r2SCAN run on ferroelectric sodium nitrite, -0.5% biaxial strain parallel to (010) finished: lattice parameter b = 5.397 angstrom, lattice constant c = 5.470 angstrom, density ρ = 2.256 g/cm^3, nearest-neighbor distance averaged over all atoms = 1.555 angstrom, d_max from Na to its first coordination shell = 2.530 angstrom, relative change in the (010) interplanar spacing = 0.243 % [experimental value: NaNO2 (Imm2): a = 3.518, b = 5.382, c = 5.535 Å (120 K, on the paper's own axes); unstrained NaNO2 (Imm2): density 2.17 g/cm³ (293 K, from specific gravity)]